* TlHfPS5 (space group P-1): r2SCAN+rVV10 gap slope with pressure -99.5 meV/GPa, calculated gap slope with log volume 1.73 eV, calculated least direct gap slope with log volume 2.05 eV, hydrostatic bulk modulus 17.4 GPa
* Nb5CrRu4 (space group P4/mmm): DFT-r2SCAN wavelength (dip in reflectance) 500 nm, reflectance (dip in reflectance) 57 %
* Ba₂SnO₄ (space group No. 55): DFT-PBEsol volume 16.6 Å³ per atom [lab value: Ba2SnO4 (I4/mmm): volume 16.17 Å³/atom (diffraction)]
* α-Hf2O(PO4)2 (space group C2/m): DFT-r2SCAN energy of formation -3.12 eV per atom
* AlAs, O_As defect: DFT-HSE06 transition level above valence band (+1/0) 1.42 eV, transition level below conduction band (+1/0) 0.67 eV, transition level above valence band (0/-1) 1.43 eV, transition level below conduction band (0/-1) 0.66 eV
* ordered ZnGe₀.₅Si₀.₅N₂ (space group No. 82): DFT-r2SCAN isochoric specific heat at 298 K 0.462 J/(g K)
* orthorhombic Bi₂Se₃ (space group No. 62): r2SCAN+rVV10 vibrational free energy (50 K) 18 meV/atom, vibrational free energy (100 K) 10 meV/atom, vibrational free energy (200 K) -21 meV/atom, vibrational free energy (298 K) -63 meV/atom, vibrational free energy (600 K) -236 meV/atom, vibrational free energy (1000 K) -526 meV/atom
* Sc₆FeBi₂ (space group No. 189): DFT-r2SCAN states at the Fermi level 0.66 per eV per atom
* CaRh₃P₂ (space group No. 12): DFT-r2SCAN volume 15.4 Å³ per atom
* AlCrTaO₆(100) surface (space group No. 102), terminated by 3 O over AlCrTa: DFT-r2SCAN moment within spheres of topmost atoms (Cr) 0.82 μB
* BaPaBeAs₃ (space group No. 11): r2SCAN+rVV10 mean Bader charge (Ba) 1.38 e, mean Bader charge (Pa) 1.91 e, mean Bader charge (Be) 1.53 e, mean Bader charge (As) -1.61 e
* K2Li4SbP (space group Pmm2): DFT-r2SCAN mean electron mass 0.34 electron masses